Computed values

crystal & space group & theory & remark & result & expt. \\
\hline
monoclinic Mg2ZrSO3 & Cm, no. 8 & optPBE-vdW & - & formation energy -2.76 eV/atom & - \\
tetragonal Ni4In3 & I4/mmm, no. 139 & r2SCAN meta-GGA & doubtful & density of states within about 0.2 eV of the Fermi level 0.674 states/eV per atom & - \\
marcasite-type OsAs2 & - & r2SCAN meta-GGA & - & volume 17.1 Å³/atom & volume = 16.82 Å³/atom (diffraction) \\
orthorhombic ZrRhGe2 & Pbam, no. 55 & r2SCAN meta-GGA & - & resistivity times mean free path along worst axis 39.7 ×10⁻¹⁶ Ω m² & - \\
monoclinic SrV4O10 & Cm, no. 8 & r2SCAN+U & - & mean Bader charge (Sr) 1.71 e; mean Bader charge (V) 2.26 e; mean Bader charge (O) -1.07 e & - \\
cubic perovskite CsMgCl3 & - & AFQMC & - & cohesive energy 3.600 eV/atom & - \\
triclinic C15H14O4S & P-1, no. 2 & r2SCAN+rVV10 & - & formation energy -0.21 eV/atom & - \\
orthorhombic CsTmCdTe3 & Cmcm, no. 63 & r2SCAN+rVV10 & - & electron effective mass 0.50 m_e & - \\
MgAu2F8 & P21/c & r2SCAN shifted to the HSE06 gap & - & onset of direct absorption at 1 per μm 4.30 eV; calculated onset above band gap 0.12 eV; onset of direct absorption at 10 per μm 6.06 eV; direct absorption at 589 nm 0.00 per μm; efficiency of an ideal solar cell 0.5 μm thick by direct absorption 0.0 % & - \\
FeTi2NbO8 & Amm2 & r2SCAN+U & - & shear modulus 103 GPa; Young's modulus 266 GPa & - \\
hexagonal InAgZn & P-6m2, no. 187 & PET-MAD-S 1.6 (machine-learned potential) & - & lowest optical phonon at the zone centre (negative if imaginary) 33.54 cm⁻¹ & - \\
trigonal Cu3PO4 & P-3m1, no. 164 & r2SCAN+D3(BJ) & - & lowest optical phonon at the zone centre (negative if imaginary) 15.57 cm⁻¹ & - \\
TiCoIrGe & I-4m2 & r2SCAN meta-GGA & - & states at Fermi level with spin-orbit coupling 0.15 per eV per atom & - \\
triclinic GeSi15 & P1, no. 1 & HSE06 hybrid DFT & - & calculated band gap 1.12 eV & - \\
V3WCr4 & P4/mmm & r2SCAN meta-GGA & - & bulk modulus 170 GPa & - \\
monoclinic NiPdSe4 & P2/m, no. 10 & r2SCAN+rVV10 & - & nearest neighbours (Ni–Se) 2.39 Å; nearest neighbours (Pd–Se) 2.51 Å & - \\